Computed values

| Formula | Space group | Case | Theory | Remark | Result | experiment |
|---|---|---|---|---|---|---|
| InCuTeS | I212121 | - | r²SCAN + spin-orbit coupling | The undoped crystal's own electrons and holes change the coefficient by 10 μV/K or more up to 10¹⁸ per cm³ at 300 K, up to 10¹⁹ at 600 K and up to 10²⁰ at 900 K, and the second set's often at heavier doping and lower temperature too. Those values, of which some even have their sign reversed, hang on the gap, and on giving electrons and holes the same relaxation time. r2SCAN usually makes a gap too narrow. HSE06 gives these bands a gap of 0.71 eV | σa/τ (undoped, 300 K) 0.045 ×10¹⁸ per Ω m s; σa/τ (undoped, 600 K) 0.50 ×10¹⁸ per Ω m s; σa/τ (undoped, 900 K) 1.4 ×10¹⁸ per Ω m s; undoped electrical conductivity over relaxation time along the b axis at 300 K 0.041 ×10¹⁸ per Ω m s; undoped electrical conductivity over relaxation time along the b axis at 600 K 0.49 ×10¹⁸ per Ω m s; undoped electrical conductivity over relaxation time along the b axis at 900 K 1.5 ×10¹⁸ per Ω m s | - |
| orthorhombic silver thiogallate | - | - | r2SCAN | - | effective electron mass in the c direction 0.17 mₑ; effective electron mass in the a direction 0.20 mₑ; electron effective mass along b 0.21 mₑ | - |
| C4H8Cl3NO | Cc | - | r²SCAN+rVV10 | - | ΔE_hull 285 meV atom⁻¹; cohesive energy 3.92 eV per atom; density ρ 1.58 g/cm3 | - |
| SnMgAg2Te4 | I-4 | p-type carriers | r²SCAN + spin-orbit coupling | The undoped crystal's own electrons and holes change the coefficient by 10 μV/K or more up to 10¹⁸ per cm³ at 600 K and up to 10¹⁹ at 900 K, and the second set's often at heavier doping and lower temperature too. Those values, of which some even have their sign reversed, hang on the gap, and on giving electrons and holes the same relaxation time. r2SCAN usually makes a gap too narrow. HSE06 gives these bands a gap of 0.89 eV | absolute Seebeck coefficient S(T = 600 K) at doping level N = 1e+18 cm⁻³ 494 μV/K; absolute Seebeck coefficient S(T = 600 K) at doping level N = 1e+19 cm⁻³ 371 μV/K; absolute Seebeck coefficient S(T = 600 K) at doping level N = 1e+20 cm⁻³ 193 μV/K; absolute Seebeck coefficient S(T = 600 K) at doping level N = 1e+21 cm⁻³ 74 μV/K | - |
| Sn6Au2PtPd | P21/c | - | r2SCAN | - | volume per atom 22.8 Å³/atom | - |
| VTaI6 | P-31m | - | HSE06 | - | theoretical Eg^dir 0.81 eV | - |
| RhCoScSi2 | I-4m2 | - | r2SCAN | - | dNN(Co–Si) 2.30 angstrom; dNN(Rh–Si) 2.30 angstrom; dNN(Sc–Si) 2.97 angstrom | - |
| CoMn3Si | P213 | - | r2SCAN | - | EFG tensor eigenvalue Vzz for Mn 4.28 ×10²¹ V/m²; manganese electric field gradient (EFG) asymmetry parameter 0.63; Mn NQCC (absolute value) 34.2 MHz; max. NQR freq. (Mn) 9.61 MHz; EFG tensor eigenvalue Vzz for Co 3.15 ×10²¹ V/m²; cobalt electric field gradient (EFG) asymmetry parameter 0.19 | - |
| wurtzite GaP | P63mc | +1.5% biaxial strain in the (11-20) plane | HSE06 | - | theoretical energy gap 2.05 eV | GaP (P63mc): band gap = 2.19 eV (nanostructure, film, 10 K, photoluminescence excitation) |
| CaF2 | Fm-3m | vacancy of Ca next to a vacancy of Ca | r2SCAN | the host may rearrange around v_Ca–v_Ca(-2) | complex binding energy (positive means attraction) for (V_Ca-V_Ca)^{2-} formed from V_Ca^{-} + V_Ca^{-} 0.74 eV | - |
| CuBiBaF7 | P1 | - | r2SCAN | - | net magnetic moment μ 0.00 μB/atom | - |
| Th2Se5 | Pbcn | - | r²SCAN shifted to the HSE06 gap | - | long-wavelength index of refraction 4.05; high-frequency dielectric constant 16.4; long-wavelength birefringence 1.501; double refraction for 589 nm light 1.731; photon energy at which the direct absorption coefficient reaches 1 μm⁻¹ 1.42 eV | - |
| Li2CuP2O7 | C2/c | - | r2SCAN | - | net magnetic moment μ 0.00 μB/atom | - |
| Re3Ho2Si5 | P4/mnc | - | r2SCAN | - | 5d-projected electron count per Ho site in the occupied bands 2.3; mean energy of the filled holmium 5d states measured from the Fermi level -3.11 eV; 5d-projected electron count per Re site in the occupied bands 6.3; mean energy of the filled rhenium 5d states measured from the Fermi level -2.87 eV; 3p-projected electron count per Si site in the occupied bands 2.7; mean energy of the filled silicon 3p states measured from the Fermi level -4.16 eV | - |
| Eu2H3I | P-3m1 | - | r2SCAN | - | ⟨V_Bader⟩(Eu) 20.0 Å^3; ⟨V_Bader⟩(H) 10.0 Å^3; ⟨V_Bader⟩(I) 41.1 Å^3 | - |
| Ru3HfSc2 | P4/mmm | - | r2SCAN | - | Fermi-level density of states g(EF) in the presence of SOC 0.54 per eV per atom; cohesive energy Ec including the spin-orbit interaction 6.09 eV per atom | - |
| Ag4Sr2SbAs3 | P-4m2 | - | r2SCAN | - | shear modulus 14.6 GPa; tensile modulus 40.8 GPa; Poisson's ratio σ 0.39; density ρ 6.82 g/cm3; bulk modulus (K) 64.3 GPa | - |
| double perovskite BiLuSr2O6 | - | - | r2SCAN | - | Froehlich coupling parameter of the electron polaron 2.02; electron polaron binding energy Ep 114 meV; polaron effective mass m*p (electron) 0.77 mₑ; valence-band Fröhlich constant 3.94; hole polaron binding energy 231 meV; mean energy of the longitudinal polar phonons 55 meV | - |
| fluorite cadmium fluoride | Fm-3m | - | rev-vdW-DF2 | - | volume per atom 13.3 Å³/atom | volume = 13.03 Å³/atom (diffraction) |
| LiH2I | Pmmn | - | HSE06+D3 | - | theoretical energy gap 5.29 eV | - |
| In2Cu2TeS3 | C2 | - | HSE06 | - | theoretical Eg^dir 1.16 eV; theoretical band gap including spin-orbit coupling 1.10 eV; density ρ 5.11 g/cm3; formation energy with respect to competing phases 29 meV atom⁻¹ | - |
| CdZn5S3Se3 | R3 | neutral S vacancy (site 1 of 3), 24-atom cell, from the pure elements | r2SCAN | - | E_f 4.02 eV | - |
| ZnNaAgSiTe4 | I-4 | - | PET-MAD-S 1.6 (machine-learned potential) | - | K0 37 GPa | - |
| beta-gallium(III) oxide | C2/m | Fe_Ga-Be_Ga associate | HSE06 | shallow levels aren't counted | highest stable charge state 1 e; lowest stable net charge -2 e | - |
| Ti6C4P | Cmcm | - | r2SCAN | - | E_form -1.08 eV per atom | - |
| GaInFeF6 | C2 | - | r²SCAN+U | - | ΔE_hull 37 meV atom⁻¹; density ρ 4.02 g/cm3 | - |
| VU3Rb3S8 | R-3m | - | r²SCAN+rVV10 | - | E_form -1.68 eV per atom | - |
| IGZO | P2/m | V_Ga-Sn_In associate, ordered alloy structure | HSE06 | the host may rearrange around Sn_In–v_Ga(+1) | E(+/−) - E_VBM 1.29 eV; E_CBM - E(+/−) 1.70 eV | - |
| Al2CuSe4 | I-42m | - | r2SCAN | - | interband ε2 at 0.5 eV 7.7; interband ε2 at 0.75 eV 3.7; interband ε2 at 1 eV 0.26; interband ε2 at 1.25 eV 1.1; interband ε2 at 1.5 eV 2.5; interband ε2 at 2 eV 1.2 | - |
| PbCuHo | P63mc | - | r²SCAN + spin-orbit coupling | The undoped crystal's own electrons and holes change the coefficient by 10 μV/K or more up to 10²⁰ per cm³ at 300 K, up to 10²⁰ at 600 K and up to 10²¹ at 900 K, and the second set's often at heavier doping and lower temperature too. Those values, of which some even have their sign reversed, hang on the overlap, and on giving electrons and holes the same relaxation time. r2SCAN can close a real gap. In the DFT code and without spin-orbit coupling, HSE06 gives these bands no gap | Seebeck coefficient at zero doping and T = 300 K -15 μV/K; Seebeck coefficient at zero doping and T = 600 K -27 μV/K; Seebeck coefficient at zero doping and T = 900 K -34 μV/K | - |
| Bi2AgMg2 | C2/m | - | r²SCAN+rVV10 | - | density ρ 7.15 g/cm3; formation energy with respect to competing phases 176 meV atom⁻¹; cohesive energy 2.41 eV per atom; N(EF) 0.14 per eV per atom | - |
| HfSeS on Mo0.25W0.75Se2 | - | - | HSE06 with r²SCAN's spin-orbit shift | - | theoretical energy gap of Mo0.25W0.75Se2 1.74 eV; theoretical energy gap of HfSeS 1.41 eV | - |